First-principles data

- rhombohedral rhenium hexafluoride (ReF6) (space group R-3): vdW-DF2 total magnetic moment per atom 0.14 Bohr magnetons per atom
- trigonal Sr2GeSe3 (space group P-3m1): PBEsol single-crystal elastic constant C13 37.98 GPa, single-crystal elastic constant C33 81.28 GPa, single-crystal elastic constant C44 43.82 GPa, isotropic Poisson ratio (VRH) 0.248, speed of sound (longitudinal, polycrystalline) 4.311 km s⁻¹, transverse acoustic velocity v_T in polycrystalline form 2.495 km s⁻¹
- CaAgSb (space group P63mc): mBEEF (remark: doubtful: the gap is so narrow that the bands may be inverted) hole eff. mass (directional harmonic avg.) 0.090 m0 [observed: CaAgSb (Pnma): hole mass 0.5 m_e (polycrystal, 323 K, Seebeck and Hall data)]
- monoclinic SrCaYRuO6 (space group Pc): r²SCAN root-mean-square displacement of yttrium atoms along a at 298 K 0.065 angstrom, root-mean-square displacement of yttrium atoms along b at 298 K 0.063 angstrom, u_rms,∥c(Y, 298 K) 0.066 angstrom, root-mean-square displacement of ruthenium atoms along a at 298 K 0.054 angstrom, root-mean-square displacement of ruthenium atoms along b at 298 K 0.053 angstrom, u_rms,∥c(Ru, 298 K) 0.055 angstrom
- monoclinic C7H13N3O3 (space group P21): r²SCAN+rVV10 E_above_hull 102 meV/atom, E_coh 4.54 eV atom⁻¹, D_calc 1.43 g cm⁻³
- orthorhombic VIrP (space group Pnma): r²SCAN elastic tensor component C44 108 GPa, elastic tensor component C55 135 GPa, elastic tensor component C66 103 GPa
- Li2YAtO6 (space group R-3): r²SCAN shifted to the HSE06 gap lowest photon energy with direct absorption coefficient α_dir ≥ 1 μm⁻¹ 3.26 eV, calculated energy difference ΔE (absorption onset minus band gap) 0.23 eV, lowest photon energy with direct absorption coefficient α_dir ≥ 10 μm⁻¹ 3.64 eV, 589 nm absorption coefficient due to k-conserving transitions 0.00 per μm, ideal PCE at 0.5 μm absorber thickness (direct transitions only) 2.3 %
- tetragonal Tl2HgGeTe4 (space group I-42m): r²SCAN with spin–orbit coupling (remark: The undoped crystal's own electrons and holes change the coefficient by 10 μV/K or more up to 10¹⁹ per cm³ at 300 K, up to 10²⁰ at 600 K and up to 10²⁰ at 900 K, and the second set's often at heavier doping and lower temperature too. Those values, of which some even have their sign reversed, hang on the gap, and on giving electrons and holes the same relaxation time. r2SCAN usually makes a gap too narrow. HSE06 gives these bands a gap of 0.32 eV) σ/τ (undoped, 300 K) 0.26 ×10¹⁸ per Ω m s, σ/τ (undoped, 600 K) 1.7 ×10¹⁸ per Ω m s, σ/τ (undoped, 900 K) 4.2 ×10¹⁸ per Ω m s
- Hf2Ga on top of GaAs(001): r²SCAN interfacial energy σ 0.13 J/m2
- trigonal GaGeAsSe (space group P3m1): r²SCAN+rVV10 vibrational Helmholtz free energy at 50 K 31 meV/atom, vibrational Helmholtz free energy at 100 K 26 meV/atom, vibrational Helmholtz free energy at 298 K -25 meV/atom, vibrational Helmholtz free energy at 600 K -163 meV/atom, vibrational Helmholtz free energy at 1000 K -406 meV/atom
- Mg2Si (space group Fm-3m): r²SCAN lattice dilation term of the bandgap temperature coefficient at 300 K 0.05 meV/K, zero-point lattice expansion (ZPLE) contribution to the band gap ZPR 9 meV, thermal expansion contribution to the band gap renormalization at 300 K (including zero-point expansion) 19 meV
- tetragonal Hf2PdAl2 (space group P4/mbm): r²SCAN Pd–Al nearest-neighbor distance 2.48 angstrom, Hf–Al nearest-neighbor distance 2.78 angstrom
- rhombohedral ordered Sc2AgIn0.5Ga0.5 (space group R-3m): r²SCAN electronic DOS at the Fermi energy 0.59 per eV per atom
- monoclinic CaLaB5O10 (space group P21/c): r²SCAN electric field gradient V_zz at Ca 3.24 ×10²¹ V/m², Ca quadrupolar asymmetry parameter η_Q 0.79, Ca quadrupolar coupling constant C_Q (absolute value) 3.20 MHz, highest Ca NQR frequency 0.639 MHz, electric field gradient V_zz at La -11.6 ×10²¹ V/m², La quadrupolar asymmetry parameter η_Q 0.95
- amorphous Al46Lu38Hf16 oxide: r²SCAN+rVV10 (remark: a learned potential made the glass; this method failed its lab check; its conductivities tend to be low) Allen–Feldman κ at 600 K 0.896 W/m-K
- cubic Ti3Ge (space group Pm-3n): r²SCAN (remark: doubtful: two programs disagree under PBEsol) k at 589 nm 3.464
- tetragonal GdYH2O2 (space group P-4m2): HSE06 calculated bandgap 4.70 eV
- monoclinic Ti4In9Hg (space group Pm), middle one of the dopant pairs: optPBE-vdW (remark: doubtful: the average over energy may be far from the value at the Fermi level itself, and can even change the other way) DOS within ~0.4 eV of E_F 0.736 states/eV per atom
- monoclinic C10H2I2O2S2 (space group P21/c): r²SCAN+rVV10 E_above_hull 322 meV/atom, E_coh 5.33 eV atom⁻¹, D_calc 2.74 g cm⁻³, formation energy with SOC 0.030 eV atom⁻¹
- GeV4Se8 (space group I-4m2): r²SCAN bulk resistivity times mean free path along the axis where the product is largest 156 ×10⁻¹⁶ Ω m², transport spin polarization -77 %
- monoclinic Zr3PtS2Se6 (space group P2/m): optB88-vdW calculated smallest direct gap 0.247 eV
- CaYCuSe3 (space group Cmcm), (011) surface, ending in Cu over Se: r²SCAN calculated E_gap at the surface 0.54 eV
- monoclinic K2SnSi3O9·H2O (space group P21/c): r²SCAN vertical energy gap from the conduction band edge to the next band up 1.13 eV, minimum energy spacing between the highest and second-highest valence bands near the band edge 0.00 eV, effective hole mass m_h* along the direction of smallest mass 3.24 m0, largest principal effective mass of holes 32.13 m0, energy separation between the VBM and the opposite-spin valence band edge 0.00 eV, VB1–VB2 splitting at the VBM 0.00 eV
- ferroelectric orthorhombic hafnium oxide, complex formed by zirconium on the hafnium site and zirconium on the hafnium site: HSE06 (remark: shallow levels aren't counted) highest stable charge state 0 e, minimum stable defect charge q -1 e